Calculated properties

## rhombohedral MgInGaTe4 in R3m
HSE06 hybrid DFT results
computed smallest direct band-gap energy E_g,dir: 0.66 eV

## hexagonal SnS in P63mc
HSE06 hybrid DFT results
computed E_gap: 0.0 eV
lab value: SnS (Pnma): band gap = 1.01 eV (powder, diffuse reflectance spectroscopy)

## hexagonal ScAuSn in P63mc
r2SCAN meta-GGA results
magnetic moment per atom: 0.0 μ_B/atom

## orthorhombic NbW3S8 in Pmm2
r2SCAN meta-GGA results
DOS within ~0.4 eV of E_F: 0.216 states/eV per atom

## ScSbSeTe2, 2D slab, double layer, interlayer rotation 180°, Te at the Sc top site
PBE+D3(BJ) results
computed E_gap: 0.0 eV

## NdInTe2 in Fd-3m, no spin
DFT (PBE) results
D_calc: 5.91 g cm⁻³

## tetragonal Tl2Cd3Se4 in P42/mcm
r2SCAN+rVV10 results
enthalpy of formation: -0.5 eV atom⁻¹

## ThCr2Si2-type BaNi2As2, (101) slab, nonmagnetic calculation
DFT (PBE) results
electron work function: 4.1 eV